DFT results

With DFT-LDA, we obtain for AuAlS2 in Pccm a volume of 20.8 Å³/atom.
With r2SCAN+U, we obtain for PaUO4 in I41/amd an energy above hull of 0.0 meV/atom and a density of 10.76 g/cm³.
Calculations on monoclinic CdIn2I2Cl2 in C2/m with HSE06 hybrid DFT yield a theoretical layer band gap of 3.32 eV.
Calculations on the point defect W_B in h-BN in P6_3/mmc with DD-RSH-CAM yield an emission width at 300 K (hole capture at charge 0) of 0.69 eV.
Calculations on hexagonal Hf2N2Se in P6_3/mmc ((0001) plane strained biaxially by -0.8%) with MS0 yield a mean electron effective mass of 0.42 m_e.
With TASK, we obtain for orthorhombic MgCdZnS3 in Imm2 a mean electron effective mass of 0.27 m_e.
With r2SCAN+rVV10, we obtain for monoclinic Y5PSe5 in C2/m an interband ε2 (3 eV) of 2.0 and an interband ε2 (5 eV) of 7.7.
With r2SCAN meta-GGA, we obtain for rhombohedral Y8NSe3S4 in R-3m a states at the Fermi level per eV per atom of its element (Y 4d) of 0.59, a states at the Fermi level per eV per atom of its element (N 2p) of 0.057, a states at the Fermi level per eV per atom of its element (Se 4p) of 0.064 and a states at the Fermi level per eV per atom of its element (S 3p) of 0.069.
With r2SCAN meta-GGA, we obtain for orthorhombic EuFe2Al8 in Pbam an elastic constant (C44) of 83.6 GPa, an elastic constant (C55) of 76.2 GPa and an elastic constant (C66) of 61.6 GPa.
Calculations on trigonal K3AgCo2Br8 in P-3m1 with r2SCAN+U+rVV10 yield an energy above hull of 62 meV/atom and a density of 3.63 g/cm³.
Calculations on the (131) facet of monoclinic MgHf5N6 in C2/m with r2SCAN meta-GGA yield a work function of 1.94 eV.
Calculations on orthorhombic ZrTiTa2Mo6 in Amm2 with EAM (force field) yield a transverse speed of sound in a polycrystal of 2.850 km/s and an elastic Debye temperature of 372.0 K.
With r2SCAN+rVV10 with HSE06 band edges, we obtain for SnS2(0001) (P-3m1) on Bi2GeTe4(0001) (R-3m) a valence offset (film less substrate) of -1.93 eV and a conduction offset (film less substrate) of 0.00999 eV.
With r2SCAN+U shifted to the HSE06 gap, we obtain for LiVF3 in R3c a refractive index at long wavelengths of 1.50, an electronic permittivity of 2.26, a refractive index at 589 nm of 1.52, a birefringence at long wavelengths of 0.006, a birefringence at 589 nm of 0.007 and a Abbe number of 58.
Calculations on monoclinic BiNF3 in C2/c with HSE06 hybrid DFT yield a theoretical band gap of 6.57 eV.
Calculations on a film of Cu2O(110) (Pn-3m) on GeTe(110) (Fm-3m) with r2SCAN+rVV10 yield a shortest distance across of 2.36 Å and an interface dipole of -0.16 eV.
With r2SCAN meta-GGA, we obtain for orthorhombic Ag3PSe4 in Pmn2_1 ((100) plane strained biaxially by +0.8%) a theoretical band gap of 0.82 eV.
Experimentally, ScF3 (Pm-3m) has a bulk modulus of 60 GPa (powder, high-pressure diffraction in silicone oil). With PBE+D3, we obtain for cubic ScF3 a bulk modulus of 92 GPa.
Calculations on trigonal TmMn2O6 in P-31m with r2SCAN+U yield a shear modulus of 65 GPa and a Young's modulus of 175 GPa.
With r2SCAN meta-GGA, we obtain for tetragonal LiMg3VSi3P8 in P-4 a volume of 20.8 Å³/atom.
With mBEEF, we obtain for the neutral point defect K_i in trigonal KTlAu2Te2 in P-3m1 (simulation box of 24 atoms) a density of states within about 0.4 eV of the Fermi level of 0.164 states/eV per atom.
With HSE06 hybrid DFT, we obtain for the V_Hf–F_O pair in monoclinic HfO2 in P2_1/c (remark: the host may rearrange around F_O–v_Hf(-1)) a transition level above valence band (-1/-3) of 1.81 eV and a transition level below conduction band (-1/-3) of 3.87 eV.
Calculations on interstitial F in BaSrO2 in R-3m with the study of a defect in DD-RSH-CAM (on r2SCAN's structures) yield a defect's acceptor level by DD-RSH-CAM, above the valence-band top of 2.32 eV and a defect's deepest level by DD-RSH-CAM, from the nearer band edge of 2.32 eV.
Calculations on tetragonal HfNbAu in P4/nmm with r2SCAN meta-GGA yield a mean Bader charge (Hf) of 1.28 e, a mean Bader charge (Nb) of -0.22 e and a mean Bader charge (Au) of -1.06 e.